In the lab, ScSb (rock salt, Fm-3m) at ambient pressure shows a = 5.85 Å. Within PBEsol, NaCl-type ScSb (at 3 GPa) is found to have a lattice constant a of 5.735 angstrom, a theoretical density of 5.872 g cm⁻³, a mean NN distance of 2.867 angstrom, a minimum first-shell coordination distance d_min of Sc of 2.867 angstrom, a longest center-to-vertex distance in the Sc coordination polyhedron of 2.867 angstrom and a volumetric change of -3.796 %.
Measurements on BeTe (F-43m) find a = 5.617 Å and a density of 5.09 g/cm³ (zincblende, calculated density). BeTe (F-43m) was studied in PBEsol, where its lattice constant a equals 5.610 angstrom, its theoretical density equals 5.141 g cm⁻³, its mean NN distance equals 2.429 angstrom and its average distance from Te to its 4 nearest neighbors equals 2.429 angstrom.
YTaCu2Si4 (P4mm) (+2.4% biaxial strain in the (110) plane) was studied in PBEsol, where its lattice constant a equals 3.659 angstrom, its lattice parameter c equals 9.598 angstrom, its theoretical density equals 6.586 g cm⁻³, its mean NN distance equals 2.516 angstrom, its minimum first-shell coordination distance d_min of Cu equals 2.366 angstrom and its longest center-to-vertex distance in the Cu coordination polyhedron equals 2.634 angstrom.
Experiment gives KLiTe (P4/nmm) at ambient pressure a = 4.839, c = 7.717 Å (diffraction). KLiTe (P4/nmm) (at 1 GPa) was studied in PBEsol, where its lattice constant a equals 4.706 angstrom, its lattice parameter c equals 7.509 angstrom, its theoretical density equals 3.468 g cm⁻³, its mean NN distance equals 3.013 angstrom, its minimum first-shell coordination distance d_min of K equals 3.449 angstrom and its longest center-to-vertex distance in the K coordination polyhedron equals 3.479 angstrom.
As measured, K2NaRhF6 (Fm-3m) has a = 8.362 Å (elpasolite, powder) and a density of 3.57 g/cm³ (elpasolite, powder). K2NaRhF6 (Fm-3m) was studied in r²SCAN, where its lattice constant a equals 8.323 angstrom, its theoretical density equals 3.665 g cm⁻³ and its mean NN distance equals 2.193 angstrom.
Within PBEsol, ordered Ga0.5Al0.5N (R-3m) (-0.8% uniaxial strain along [0001]) is found to have a lattice constant a of 2.927 angstrom, a lattice parameter c of 14.21 angstrom, a theoretical density of 5.892 g cm⁻³, a mean NN distance of 2.050 angstrom, a minimum first-shell coordination distance d_min of N of 2.036 angstrom and a longest center-to-vertex distance in the N coordination polyhedron of 2.092 angstrom.
Measurements on La2O3 (P-3m1 lanthanum oxide) find a = 3.937, c = 6.132 Å (powder XRD). Measurements on La2O3 (P-3m1) at ambient pressure find a density of 6.51 g/cm³ (theoretical full density). A-type La2O3 (at 2.5 GPa) was studied in PBEsol, where its lattice constant a equals 3.891 angstrom, its lattice parameter c equals 5.955 angstrom, its theoretical density equals 6.929 g cm⁻³, its mean NN distance equals 2.406 angstrom, its minimum first-shell coordination distance d_min of La equals 2.339 angstrom and its longest center-to-vertex distance in the La coordination polyhedron equals 2.674 angstrom.
Within PBEsol, CoNiSi2 (P4/mmm) is found to have a lattice constant a of 2.768 angstrom, a lattice parameter c of 5.551 angstrom, a theoretical density of 6.784 g cm⁻³, a mean NN distance of 2.391 angstrom and a shortest interatomic distance d_min of 2.383 angstrom.
Experiment gives unstrained Y (P63/mmc) a = 3.65, c = 5.73 Å (293 K) and a density of 4.47 g/cm³. Within PBEsol, hcp Y (+0.75% biaxial strain in the (11-20) plane) is found to have a lattice constant a of 3.614 angstrom, a lattice parameter c of 5.639 angstrom, a theoretical density of 4.658 g cm⁻³, a mean NN distance of 3.503 angstrom, a minimum first-shell coordination distance d_min of Y of 3.503 angstrom and a longest center-to-vertex distance in the Y coordination polyhedron of 3.614 angstrom.
Experimentally, LiBaF3 (Pm-3m) at ambient pressure has a density of 5.2 g/cm³. Experimentally, LiBaF3 (inverse cubic perovskite, Pm-3m) at ambient pressure has a = 3.996 Å (X-ray powder diffraction). Within PBEsol, LiBaF3 (Pm-3m) (at 2 GPa) is found to have a lattice constant a of 3.924 angstrom, a theoretical density of 5.533 g cm⁻³, a mean NN distance of 2.124 angstrom, a minimum first-shell coordination distance d_min of F of 1.962 angstrom, a longest center-to-vertex distance in the F coordination polyhedron of 1.962 angstrom and a volumetric change of -2.362 %.
HfVWC2 (R3m) was studied in r²SCAN, where its lattice constant a equals 3.098 angstrom, its lattice parameter c equals 21.67 angstrom, its theoretical density equals 12.09 g cm⁻³ and its mean NN distance equals 2.130 angstrom.
Experiment gives unstrained Mg2Si (Fm-3m) a = 6.338 Å. Experiment gives unstrained Mg2Si (fluorite, Fm-3m) a density of 1.94 g/cm³ (293 K). Within PBEsol, antifluorite Mg2Si (+1.6% uniaxial strain along [111]) is found to have a lattice constant a of 6.346 angstrom, a theoretical density of 1.994 g cm⁻³, a mean NN distance of 2.738 angstrom, a minimum first-shell coordination distance d_min of Mg of 2.738 angstrom, a longest center-to-vertex distance in the Mg coordination polyhedron of 2.777 angstrom and a mean ε_trans of -0.254 %.
In the lab, unstrained FeCl2 (lawrencite, R-3m) shows a density of 3.16 g/cm³ (specific gravity). FeCl2 (C2/m) (+1% uniaxial strain along [010]) was studied in rev-vdW-DF2 (remark: not the ground state), where its lattice constant a equals 6.198 angstrom, its b lattice parameter equals 3.477 angstrom, its lattice parameter c equals 6.114 angstrom, its theoretical density equals 3.393 g cm⁻³, its mean NN distance equals 2.455 angstrom and its minimum first-shell coordination distance d_min of Cl equals 2.455 angstrom.
In the lab, RuO2 (P42/mnm) shows a = 4.491, c = 3.106 Å (tetragonal, 298 K) and a density of 6.97 g/cm³ (tetragonal, relative density). Within r²SCAN, rutile-type RuO2 is found to have a lattice constant a of 4.480 angstrom, a lattice parameter c of 3.107 angstrom, a theoretical density of 7.087 g cm⁻³ and a mean NN distance of 1.934 angstrom.
In experiments on IrSi (Pnma), a = 5.558, b = 3.211, c = 6.273 Å (diffraction, on the paper's own axes) and the density is 13.065 g/cm³ (X-ray). orthorhombic IrSi was studied in PBEsol, where its lattice constant a equals 5.532 angstrom, its b lattice parameter equals 3.244 angstrom, its lattice parameter c equals 6.263 angstrom, its theoretical density equals 13.02 g cm⁻³, its mean NN distance equals 2.413 angstrom and its shortest interatomic distance d_min equals 2.413 angstrom.
When GaSb (diamond-like, F-43m) at ambient pressure is measured, a = 6.095 Å. When GaSb (zincblende, F-43m) at ambient pressure is measured, the density is 5610 kg/m³ (298 K). zinc-blende GaSb (F-43m) (at 2 GPa) was studied in PBEsol, where its lattice constant a equals 6.040 angstrom, its theoretical density equals 5.773 g cm⁻³, its mean NN distance equals 2.615 angstrom, its minimum first-shell coordination distance d_min of Sb equals 2.615 angstrom, its longest center-to-vertex distance in the Sb coordination polyhedron equals 2.615 angstrom and its volumetric change equals -3.502 %.